Table 9. First ionization energy of some elements
Element	IE (eV)
Ni	7.64
P	10.49